At the r2SCAN level, Mg3Pd2Sn3 in Cmcm shows a distance to the convex hull of 86 meV atom⁻¹, a crystal binding energy relative to isolated atoms of 3.26 eV/atom, a N(EF) of 0.43 per eV per atom, a band value of the electronic specific heat coefficient of 8.16 mJ/(mol K²), a mass per unit volume of 6.28 g/cm3 and a DFT+SOC formation energy of -0.373 eV/atom.
At the r2SCAN+DMFT at 600 K with a fixed double counting level, tetragonal Gd2CoAl4Sn2 in I4/mmm shows a magnetic-ion contribution to the states at the poorer edge of the DMFT gap (0 if there is no gap or a wide band sets it) of 0.00 % and an electronic heat capacity coefficient by DMFT of 4.32 mJ/(mol K²).
According to r2SCAN, triclinic FeSi4P4 in P1 has a constant-volume heat capacity at 50 K of 12.6 J/(mol K), a constant-volume heat capacity at 100 K of 60.3 J/(mol K), a constant-volume heat capacity at 200 K of 141.3 J/(mol K), a constant-volume heat capacity at 298 K of 179.1 J/(mol K), a constant-volume heat capacity at 600 K of 211.5 J/(mol K) and a constant-volume heat capacity at 1000 K of 219.6 J/(mol K).
According to r2SCAN, face-centered cubic Rh has an average linear thermal expansion coefficient at 300 K of 8.193 ppm/°C, an average Grüneisen parameter at 300 K of 2.366, a Cp at 300 K of 24.83 J/(mol K) and an entropy at 298.15 K of 31.71 J/(mol K). As measured, it has a linear thermal expansion coefficient of 8.3 10⁻⁶/K (273 to 373 K), a Grüneisen parameter of 2.29 (298 K), a heat capacity of 25 J/(mol K) (298.15 K, evaluated compilation) and a standard entropy of 31.5 J/(mol K) (298.15 K, evaluated compilation).
At the r2SCAN level, tetragonal Y3MgAg2 in P4/mmm shows a distance to the convex hull of 9 meV atom⁻¹, a crystal binding energy relative to isolated atoms of 3.55 eV/atom, a N(EF) of 0.77 per eV per atom, a band value of the electronic specific heat coefficient of 10.92 mJ/(mol K²) and a mass per unit volume of 5.58 g/cm3.
According to r2SCAN, orthorhombic Y3NiSe2 in Immm has a distance to the convex hull of 78 meV atom⁻¹, a crystal binding energy relative to isolated atoms of 5.11 eV/atom, a N(EF) of 0.47 per eV per atom, a band value of the electronic specific heat coefficient of 6.60 mJ/(mol K²) and a mass per unit volume of 5.64 g/cm3.
According to r2SCAN, orthorhombic Ba2MgAg3 in Fmmm has a distance to the convex hull of 51 meV atom⁻¹, a crystal binding energy relative to isolated atoms of 2.60 eV/atom, a N(EF) of 0.69 per eV per atom, a band value of the electronic specific heat coefficient of 9.78 mJ/(mol K²) and a mass per unit volume of 5.50 g/cm3.
According to PBEsol+DMFT, A15 Nb3Si in Pm-3n (-2.4% biaxial strain in the (111) plane) has a Sommerfeld coefficient γ of 13.508 mJ/(mol K²). When unstrained Nb3Si (A15, Pm-3n) is measured, the Sommerfeld coefficient is 24 mJ/(mol K²).
At the r2SCAN level, Mg4AgIn5 in P4/mmm shows a distance to the convex hull of 24 meV atom⁻¹, a crystal binding energy relative to isolated atoms of 2.28 eV/atom, a N(EF) of 0.33 per eV per atom, a band value of the electronic specific heat coefficient of 7.8 mJ/(mol K²) and a mass per unit volume of 5.84 g/cm3.
According to r2SCAN, monoclinic Sr3Cu2Ga4 in C2/m has a distance to the convex hull of 51 meV atom⁻¹, a crystal binding energy relative to isolated atoms of 3.11 eV/atom, a N(EF) of 0.43 per eV per atom, a band value of the electronic specific heat coefficient of 9.18 mJ/(mol K²) and a mass per unit volume of 5.04 g/cm3.
At the r2SCAN level, orthorhombic Pd4AuTe in Cmmm shows a distance to the convex hull of 51 meV atom⁻¹, a crystal binding energy relative to isolated atoms of 3.85 eV/atom, a N(EF) of 0.44 per eV per atom, a band value of the electronic specific heat coefficient of 6.18 mJ/(mol K²), a mass per unit volume of 12.47 g/cm3 and a DFT+SOC formation energy of -0.162 eV/atom.
At the r2SCAN level, orthorhombic Sc4NTe3 in Cmmm shows a distance to the convex hull of 236 meV atom⁻¹, a crystal binding energy relative to isolated atoms of 4.78 eV/atom, a N(EF) of 0.59 per eV per atom, a band value of the electronic specific heat coefficient of 11.20 mJ/(mol K²), a mass per unit volume of 5.49 g/cm3 and a DFT+SOC formation energy of -1.308 eV/atom.
At the r2SCAN level, tetragonal CaCu2AlS4 in I-42m shows a distance to the convex hull of 89 meV atom⁻¹, a crystal binding energy relative to isolated atoms of 4.25 eV/atom, a N(EF) of 0.33 per eV per atom, a band value of the electronic specific heat coefficient of 6.16 mJ/(mol K²) and a mass per unit volume of 3.56 g/cm3.
At the r2SCAN+rVV10 level, LaY2Sb2 in P4/mbm shows a distance to the convex hull of 77 meV atom⁻¹, a crystal binding energy relative to isolated atoms of 4.84 eV/atom, a N(EF) of 0.38 per eV per atom, a band value of the electronic specific heat coefficient of 4.55 mJ/(mol K²), a mass per unit volume of 6.35 g/cm3 and a DFT+SOC formation energy of -1.135 eV/atom.
According to r2SCAN+rVV10, glassy Si0.61Y0.39O1.078N0.484 (remark: a learned potential made the glass) has a phonon entropy Sph (T = 300 K) of 1.90 k_B per atom and a zero-point vibrational energy (ZPVE) of 90.0 meV atom⁻¹.
At the r2SCAN+rVV10 level, cubic AgTe3 in Im-3m shows a constant-volume heat capacity at 50 K of 62.0 J/(mol K), a constant-volume heat capacity at 100 K of 87.2 J/(mol K), a constant-volume heat capacity at 200 K of 96.4 J/(mol K), a constant-volume heat capacity at 298 K of 98.0 J/(mol K), a constant-volume heat capacity at 600 K of 99.2 J/(mol K) and a constant-volume heat capacity at 1000 K of 99.6 J/(mol K).